hafnium zirconium carbide HfZrC2 (P4/mmm, No. 123) | PET-OMAD-S (machine-learned potential) | transverse sound velocity vt of the polycrystalline aggregate: 3.885 km s⁻¹ | ΘD (elastic): 552.2 K
InAlO3 (R3m), -2.4% biaxial strain in the (0001) plane | DFT-PBEsol | transverse sound velocity vt of the polycrystalline aggregate: 3.929 km s⁻¹ | ΘD (elastic): 596.8 K
Sc4Ni3PdSb4 (P-43m) | PET-OMAD-S (machine-learned potential) | transverse sound velocity vt of the polycrystalline aggregate: 2.869 km s⁻¹ | ΘD (elastic): 356.4 K
Ca4S3O (Pm-3m, No. 221) | DFT-PBE | transverse sound velocity vt of the polycrystalline aggregate: 4.073 km s⁻¹ | ΘD (elastic): 483.4 K
alpha-germanium(II) telluride (R3m, No. 160), (0001) plane strained biaxially by -1.2% | DFT-PBEsol | transverse sound velocity vt of the polycrystalline aggregate: 2.351 km s⁻¹ | ΘD (elastic): 261.3 K [expt.: unstrained GeTe (R3m): Debye temperature 166 K (calorimetric, low-temperature limit); unstrained GeTe (rhombohedral, R3m): transverse speed of sound 1.959 km/s (ceramic, 300 K, ultrasonic flaw detector)]
sodium lithium yttrium sulfide Na2LiY3S6 (C2/m, No. 12) | PET-OMAD-S (machine-learned potential) | transverse sound velocity vt of the polycrystalline aggregate: 2.905 km s⁻¹ | ΘD (elastic): 345.9 K
lithium magnesium zinc arsenide Li4Mg3ZnAs4 (P-43m, No. 215) | PET-OMAD-S (machine-learned potential) | transverse sound velocity vt of the polycrystalline aggregate: 3.180 km s⁻¹ | ΘD (elastic): 393.1 K
Al2SbP (P-4m2, No. 115) | DFT-PBEsol | transverse sound velocity vt of the polycrystalline aggregate: 3.195 km s⁻¹ | ΘD (elastic): 364.4 K
yttrium scandium antimonide Y3ScSb4 (Pm-3m, No. 221) | PET-OMAD-S (machine-learned potential) | transverse sound velocity vt of the polycrystalline aggregate: 2.396 km s⁻¹ | ΘD (elastic): 262.2 K
Be4Te3S (P-43m, No. 215) | DFT-PBEsol | transverse sound velocity vt of the polycrystalline aggregate: 3.101 km s⁻¹ | ΘD (elastic): 376.8 K
Mg4Ba2SbAs3 (Cm, No. 8) | PET-OMAD-S (machine-learned potential) | transverse sound velocity vt of the polycrystalline aggregate: 2.617 km s⁻¹ | ΘD (elastic): 284.7 K
carborundum (P3m1, No. 156), (0001) plane strained biaxially by +1.5% | DFT-PBEsol | transverse sound velocity vt of the polycrystalline aggregate: 7.343 km s⁻¹ | ΘD (elastic): 1080 K [expt.: unstrained SiC (3C, F-43m): Debye temperature 1200 K; unstrained SiC (phase not stated): transverse speed of sound 7.2 km/s (ceramic, armour-grade tile, density 3.155 g/cm3, ultrasonic)]
intermetallic Ir3Rh (Pm-3m, No. 221) | PET-OMAD-S (machine-learned potential) | transverse sound velocity vt of the polycrystalline aggregate: 3.426 km s⁻¹ | ΘD (elastic): 470.1 K
Al2PAs (P-4m2), +4.5% biaxial strain in the (001) plane | DFT-PBEsol | transverse sound velocity vt of the polycrystalline aggregate: 3.712 km s⁻¹ | ΘD (elastic): 434.6 K
intermetallic Ca3Cd2Hg (P-3m1, No. 164) | PET-OMAD-S (machine-learned potential) | transverse sound velocity vt of the polycrystalline aggregate: 1.886 km s⁻¹ | ΘD (elastic): 209.9 K
AlBP2 (R3m, No. 160), -0.8% axial strain in the [0001] direction | DFT-PBEsol | transverse sound velocity vt of the polycrystalline aggregate: 5.227 km s⁻¹ | ΘD (elastic): 688.1 K
intermetallic Ta3Nb (Fm-3m, No. 225) | PET-OMAD-S (machine-learned potential) | transverse sound velocity vt of the polycrystalline aggregate: 1.239 km s⁻¹ | ΘD (elastic): 161.2 K [expt.: Nb0.25Ta0.75 (alloy, Im-3m): Debye temperature 260 K]
indium gallium nitride InGaN2 (R-3m, No. 166), (0001) plane strained biaxially by -3% | DFT-PBEsol | transverse sound velocity vt of the polycrystalline aggregate: 3.968 km s⁻¹ | ΘD (elastic): 600.7 K
B2NP (P-4m2, No. 115), -0.5% axial strain in the [001] direction | DFT-PBEsol | transverse sound velocity vt of the polycrystalline aggregate: 8.179 km s⁻¹ | ΘD (elastic): 1306 K
intermetallic AgPb (P4/mmm, No. 123) | DFT-PBEsol | transverse sound velocity vt of the polycrystalline aggregate: 0.810 km s⁻¹ | ΘD (elastic): 96.76 K
Hf2SiGeS2 (P-4m2, No. 115) | DFT-PBEsol | transverse sound velocity vt of the polycrystalline aggregate: 3.345 km s⁻¹ | ΘD (elastic): 433.0 K
B2AsSb (R3m, No. 160) | DFT-PBEsol | transverse sound velocity vt of the polycrystalline aggregate: 4.194 km s⁻¹ | ΘD (elastic): 548.1 K
Sc4Se3S (Pm-3m, No. 221) | PET-OMAD-S (machine-learned potential) | transverse sound velocity vt of the polycrystalline aggregate: 3.020 km s⁻¹ | ΘD (elastic): 375.8 K
indium monoiodide (Cmcm, No. 63) | DFT-PBEsol | transverse sound velocity vt of the polycrystalline aggregate: 1.383 km s⁻¹ | ΘD (elastic): 140.6 K